Calculated properties

| crystal | symmetry | case | theory | remark | result | measured |
|---|---|---|---|---|---|---|
| CuNi₂SbO₆ | R3, no. 146 | - | r²SCAN+U | - | hole mass (in the ab plane) 8.8 m_e; hole mass (along c) 10 m_e | - |
| Mn₅Ga₂Si | I4/mmm, no. 139 | - | PBEsol | - | mean spin polarisation of a current that phonons alone scatter 37 %; largest spin polarisation along any direction of a current that phonons alone scatter 72 %; size of the mean spin polarisation of a current that phonons alone scatter 37 %; phonon-limited resistivity at 300 K along the best direction 22.83 μΩ cm | - |
| CuFeTeO₆ | P4₂nm, no. 102 | - | HSE06 | - | electronic permittivity 7.35; refractive index 2.71; birefringence 0.259; reflectance below the gap 0.213; electronic polarisability 15.4 Å³ per formula unit | - |
| beta-gallium monoselenide | - | H in an interstitial position (Hᵢ) | r²SCAN+rVV10 with HSE06 band edges | - | zero phonon line (hole capture at charge 0) 1.12 eV; relaxation energy (hole capture at charge 0) 1.53 eV | - |
| CoSnTeO₆ | P3̄1c, no. 163 | at 300 K | r²SCAN+U | - | lattice thermal conductivity within one 100 nm grain (a) 5.9 W/(m K); lattice thermal conductivity within one 100 nm grain (b) 5.9 W/(m K); lattice thermal conductivity within one 100 nm grain (c) 4.3 W/(m K) | - |
| grossite monocalcium dialuminate | - | - | r²SCAN, Reuss's bound at 300 K | - | Reuss bulk modulus at 300 K by r2SCAN 119.9 GPa | bulk modulus 123 GPa (single crystal, high-pressure synchrotron single-crystal X-ray diffraction) |
| SrNb₄O₆(001) (P4/mmm) contact to HfO₂(111) (Fm3̄m) | - | - | r²SCAN+rVV10 with HSE06 band edges | this method failed a lab check: a barrier's change between two metals on one substrate | electron barrier 1.57 eV; hole barrier 3.86 eV | - |
| Na₂Zr(OH)₆ | R3, no. 146 | - | r²SCAN+rVV10 | - | shear modulus 21 GPa; Young's modulus 52 GPa | - |
| NaCoCl4 | P-1 | - | r²SCAN+U | - | volume 24 Å³ per atom | - |
| AgGeIrO₆ | C2/c, no. 15 | - | r2SCAN | - | elastic constant (C44) 24.3 GPa; elastic constant (C55) 31.0 GPa; elastic constant (C66) 63.0 GPa; elastic constant (C15) 4.4 GPa; elastic constant (C25) 4.5 GPa; elastic constant (C35) 7.6 GPa | - |
| beta-trisilicon tetranitride | P6₃/m, no. 176 | Mg-on-Si substitution complexed with a Mg-on-Si substitution (Mg_Si–Mg_Si) | HSE06 | Mg_Si–Mg_Si(-4) may not be converged | transition level above valence band (-3/-4) 3.15 eV; transition level below conduction band (-3/-4) 2.62 eV | - |
| Rb₃HSe₂O₈ (TRHSe) | C2/c, no. 15 | - | r2SCAN | - | electron effective mass 0.59 electron masses | - |
| BaYAgSe3 | Cmcm | - | r²SCAN+rVV10 and r²SCAN | - | mean longitudinal polar phonon 23 meV | - |
| Co₅₆B₂₂Hf₁₂P₁₀ metallic glass | - | - | r2SCAN | a learned potential made the glass | density 9.245 g/cm³; formation energy -0.254 eV/atom | - |
| Si(111) (Fd3̄m)/BaPdS₂(010) (Cmcm) stack | - | - | r²SCAN+rVV10 | - | shortest distance across 2.22 Å | - |
| Bi₂WO₄(TeO₃)₂ | C2/c, no. 15 | - | HSE06+D3 | - | volume 14 Å³ per atom | - |